Computed values

Within r2SCAN, CuPtFeCrW4 in P4/nmm (remark: the magnetic order is undecided) is found to have a magnetic moment of 0.32 μ_B/atom.

L10 PtFe in P4/mmm was studied in PBEsol+SOC, where its magnetic moment equals 1.58 μ_B/atom. Experimentally, it has a net moment of 1.7 μB/atom.

Within r2SCAN+U, double perovskite CoSr2TeO6 is found to have a magnetic moment of 0.00 μ_B/atom.

Mo2Re3O2N8H5 in Cm was studied in r2SCAN+rVV10, where its magnetic moment equals 0.00 μ_B/atom.